DFT results

r2SCAN+rVV10 run on LiInI (space group C2/m) finished: mean atomic volume = 29 Å3/atom
rev-vdW-DF2 run on FeOCl (space group P2/c), uniaxial strain ∥ [100]: +0.5% (remark: doubtful: the gap is so narrow that the bands may be crossed or inverted) finished: calculated electronic band gap = 0.1 eV [experiment: unstrained FeOCl (Pmmn): band gap = 1.9 eV]
DFT (r2SCAN) run on half-Heusler TaFeSb (space group F-43m) finished: B = 190 GPa, G-modulus = 99 GPa, Young modulus = 253 GPa
hybrid DFT (HSE06) run on CaMgCu₂As₂ (space group P4/nmm) finished: calculated Eg (direct) = 0.40 eV, crystal density = 5.20 g cm⁻³, energy relative to the most stable decomposition products = 50 meV atom⁻¹
r2SCAN+rVV10 run on TiPdPb (space group F-43m) finished: magnetic moment = 0.0 μB/atom
DFT (PBE) run on TlBr (space group R-3) finished: mean atomic volume = 46 Å3/atom [experiment: TlBr (Pm-3m): volume = 31.52 Å³/atom (diffraction)]
DFT (r2SCAN) run on Zr₇B₁₀N₂ (space group P-3m1) finished: crystal density = 6.29 g cm⁻³, energy relative to the most stable decomposition products = 74 meV atom⁻¹, cohesion energy = 7.03 eV per atom, D(EF) = 0.20 per eV per atom
hybrid DFT (HSE06) run on MnWO4 (space group F-43m) finished: calculated electronic band gap = 5.0 eV
DFT (r2SCAN) run on ThFeP₂ (space group P4/nmm) finished: magnetic moment = 0.0 μB/atom
DFT (r2SCAN) run on AuSb₉ (space group R3m) finished: mean atomic volume = 29 Å3/atom
DFT (r2SCAN) run on CsZnSb2 (space group P21/c) finished: energy relative to the most stable decomposition products = 31 meV atom⁻¹, cohesion energy = 2.18 eV per atom
DFT (PBEsol) run on LaPt₃Be₂ (space group P6/mmm) finished: crystal density = 13.42 g cm⁻³, D(EF) = 0.30 per eV per atom
DFT (PBEsol) run on CaZn2As2 (space group P-3m1) finished: crystal density = 5.226 g cm⁻³, avg. NN distance rNN = 2.597 Å, a-axis lattice constant = 4.124 Å, c-axis length = 6.917 Å, mean distance between the arsenic site and the 4 closest atoms = 2.524 Å [experiment: density = 5.06 g/cm³ (CaAl2Si2 type, X-ray density, X-ray diffraction), a = 4.162, c = 7.01 Å (diffraction)]
PET-OMAD-S (machine-learned potential) run on HfSnS4 (space group I-4) finished: heat of formation = -0.7 eV per atom
PET-OMat-S+D3(BJ) (machine-learned potential) run on Al₃P₂Sb (space group I-4m2), (001) in-plane biaxial strain of +1.6% finished: κl,avg (300 K) = 25.23 W m-1 K-1, κL perpendicular to c at 300 K = 30.54 W m-1 K-1, lattice thermal conductivity parallel to c (300 K) = 14.63 W m-1 K-1, isotopically pure lattice thermal conductivity κ_pure at 300 K, averaged over x, y and z = 25.52 W m-1 K-1
DFT (PBE) run on ZrPtSi₂ (space group Pmc2₁) finished: D(E) averaged from about 0.2 eV below to about 0.2 eV above EF = 0.495 states/eV per atom
GLLB-SC run on ScCuS₂ (space group P3m1), uniaxial strain ∥ [0001]: +1.6% finished: effective mass of electrons = 0.78 m₀
GLLB-SC run on Zr₃SiO₈ (space group P-43m), uniaxial strain ∥ [110]: +3.6% finished: effective mass of electrons = 2.78 m₀
DFT (r2SCAN) run on dolomite-type MgCdC₂O₆ (space group R-3) (remark: doubtful: it includes the strain energy of another functional's geometry) finished: enthalpy of mixing ΔH_mix from the R-3c end members CdCO₃ and MgCO₃ = -8.035 meV atom⁻¹
DFT (PBEsol) run on fluorite-type NiSi₂, [001]–[110] shear strain: +1.5% finished: frequency of the lowest Γ-point optical mode (negative values denote imaginary frequencies) = 303.9 cm⁻¹, electron-phonon coupling constant λ = 0.273, electron mean free path at 300 K = 13.28 nm
DFT (r2SCAN) run on Y₂Ni₃Ir (space group R-3m), element: H finished: mean binding energy of the H atoms taken up on filling = 0.19 eV
DFT (r2SCAN) run on Sc₂Mn₃Ir (space group P6₃/mmc) (remark: the magnetic order is undecided) finished: magnetic moment = 0.0 μB/atom
DFT (r2SCAN) run on KCuF₆ (space group R-3) finished: crystal density = 3.36 g cm⁻³, energy relative to the most stable decomposition products = 43 meV atom⁻¹, cohesion energy = 2.88 eV per atom
DFT (r2SCAN) run on HfCo2Ni3 (space group R3m) finished: crystal density = 10.63 g cm⁻³, cohesion energy = 5.17 eV per atom
DFT (PBEsol) run on AlBAs2 (space group R3m), at 10 GPa finished: mean atomic volume = 17 Å3/atom
DFT (LDA) run on In₂PSb (space group P-4m2) (remark: without LO-TO splitting) finished: maximum zone-center phonon frequency (no LO-TO splitting) = 288 cm⁻¹
DFT (r2SCAN) run on L12 MnPd₃ finished: mean atomic volume = 15 Å3/atom [experiment: MnPd3 (I4/mmm): volume = 14.83 Å³/atom (diffraction)]
r2SCAN+rVV10 run on Pb₂SnBrF₅ (space group Cm) (remark: without LO-TO splitting) finished: maximum zone-center phonon frequency (no LO-TO splitting) = 378 cm⁻¹
DFT (r2SCAN) run on W5Nb3 (space group R32) finished: bulk modulus = 257 GPa
revPBE+D3(BJ) run on In2GaAlSe6 (space group P-6m2) finished: heat of formation = -0.5 eV per atom
PET-OMat-S (machine-learned potential) run on Ga₃P₂As (space group I-4m2) finished: mean atomic volume = 22 Å3/atom
DFT (r2SCAN) run on BiSbO3 (space group P21/c) finished: crystal density = 7.13 g cm⁻³, energy relative to the most stable decomposition products = 14 meV atom⁻¹, cohesion energy = 4.03 eV per atom